Calculated properties

Formula & Space group & System & Theory & Remark & Magnetic moment [μB/atom] & observed \\
\hline
TaSn & P6/mmm, No. 191 & - & r2SCAN meta-GGA & - & 0.00 & - \\
uranium oxide selenide (UOSe) & P4/nmm, No. 129 & - & r2SCAN meta-GGA & - & 0.67 & - \\
AlSi2P & I-42d & - & HSE06 hybrid DFT & - & 0.00 & - \\
K2Ba2GaGe2 & P-3m1 & - & r2SCAN meta-GGA & - & 0.00 & - \\
PaNp$_2$S$_6$ & Immm, No. 71 & - & r2SCAN meta-GGA & - & 0.78 & - \\
NiIn$_3$ & Cm, No. 8 & - & r2SCAN meta-GGA & - & 0.00 & - \\
Pd5Ni & R32 & (10-10) surface, 8.1 Å film & GAM & - & 0.44 & - \\
C2H6MnO6 & P21/c & - & r2SCAN+U+rVV10 & - & 0.00 & - \\
YCuO$_3$ & Cmme, No. 67 & - & r2SCAN+U & - & 0.00 & - \\
CoIr$_4$ & I4/m, No. 87 & - & r2SCAN meta-GGA & - & 0.00 & - \\
EuCoRuSi$_2$ & I$\bar{4}$m2, No. 119 & - & optB86b-vdW+U & - & 1.40 & - \\
Sc$_3$Co$_2$Ga & P4/mmm, No. 123 & - & PBEsol+SOC & - & 0.10 & - \\
BaMn2PAs & I4mm & - & DFT (PBEsol) & - & 0.59 & - \\
cubic double perovskite barium yttrium niobate & - & - & r2SCAN meta-GGA & - & 0.00 & - \\
MgS & P63/m & - & r2SCAN meta-GGA & - & 0.00 & - \\
Y$_3$Co$_8$Sn$_4$ & P6$_3$mc, No. 186 & - & r2SCAN meta-GGA & - & 0.00 & saturation moment per atom 0.1693 μB (polycrystal, 2 K, isothermal magnetisation) \\
RuCo$_4$Al$_5$ & - & (101) slab, about 11 Å thick ({510} on the underlying cubic axes), with Cu for the outermost Al & r2SCAN meta-GGA & doubtful & 0.24 & - \\
Ca$_5$Sn$_3$F & I4/mcm, No. 140 & - & r2SCAN meta-GGA & - & 0.07 & - \\
Na$_2$Ca$_4$(O$_2$)$_5$ & P2$_1$/c, No. 14 & - & r2SCAN meta-GGA & - & 0.00 & - \\
TiW & Cmmm, No. 65 & - & r2SCAN meta-GGA & the magnetic order is undecided & 0.07 & - \\
BNO$_4$ & P2$_1$/c, No. 14 & - & r2SCAN+rVV10 & - & 0.00 & - \\
La$_6$ZnIn & I4/mmm, No. 139 & - & r2SCAN meta-GGA & - & 0.00 & - \\
Na$_2$NiO$_2$ & R$\bar{3}$m, No. 166 & - & rev-vdW-DF2 & - & 0.26 & - \\
MnIrO$_4$ & P2/m, No. 10 & +2% biaxial strain in the (100) plane & r2SCAN+rVV10 & doubtful & 0.33 & - \\